Simulation summary

Cu3(TeO3)2Br2 (space group C2/m) | hybrid DFT (HSE06) | calculated direct gap E$_{g}$^dir 3.29 eV | calculated energy gap including spin-orbit interaction 3.04 eV
NOP (space group Cc) | DFT (r2SCAN) | calculated direct gap E$_{g}$^dir 6.31 eV
SSr$_{3}$Te$_{2}$ (space group I4/mmm) | hybrid DFT (HSE06) | calculated direct gap E$_{g}$^dir 2.64 eV | calculated energy gap including spin-orbit interaction 2.21 eV | calculated min. direct gap (incl. SOC) 2.35 eV
F$_{7}$Na$_{2}$Os (space group P2$_{1}$/c) | DFT (r2SCAN) | calculated direct gap E$_{g}$^dir 0.55 eV
Ba$_{2}$CaO$_{6}$W (space group I4/m) | GW (G0W0 from r2SCAN) | calculated direct gap E$_{g}$^dir 4.80 eV | Z(VBM) 0.75 | quasiparticle weight at the conduction band minimum 0.81 | calculated energy gap including spin-orbit interaction 4.77 eV | calculated min. direct gap (incl. SOC) 4.79 eV; vs experiment: band gap 3.6 eV (powder, diffuse reflectance), optical gap 3.6 eV (at room temperature, from the onset of optical absorption)
CsNa3I4 (space group Cmmm) | hybrid DFT (HSE06) | calculated direct gap E$_{g}$^dir 4.33 eV | calculated energy gap including spin-orbit interaction 4.00 eV | calculated min. direct gap (incl. SOC) 4.00 eV
Tl2CdGeBr6 (space group R3) | hybrid DFT (HSE06) | calculated direct gap E$_{g}$^dir 3.00 eV | calculated energy gap including spin-orbit interaction 2.36 eV | calculated min. direct gap (incl. SOC) 2.96 eV
KO$_{6}$SbTi$_{2}$ (space group C2/c) | DFT (r2SCAN) | calculated direct gap E$_{g}$^dir 3.44 eV | calculated energy gap including spin-orbit interaction 3.38 eV
C$_{6}$H$_{8}$N$_{2}$ (space group P2$_{1}$/c) | r2SCAN+rVV10 | calculated direct gap E$_{g}$^dir 2.98 eV
double perovskite La$_{2}$LiO$_{6}$Ta | hybrid DFT (HSE06) | calculated direct gap E$_{g}$^dir 5.64 eV | calculated energy gap including spin-orbit interaction 5.62 eV | calculated min. direct gap (incl. SOC) 5.62 eV
Bi$_{3}$Se$_{6}$Y (space group P2$_{1}$/m) | hybrid DFT (HSE06) | calculated direct gap E$_{g}$^dir 1.52 eV | calculated energy gap including spin-orbit interaction 0.69 eV | calculated min. direct gap (incl. SOC) 0.95 eV
KPmO2 (space group R-3m) | hybrid DFT (HSE06) (remark: 4f levels left out) | calculated direct gap E$_{g}$^dir 5.32 eV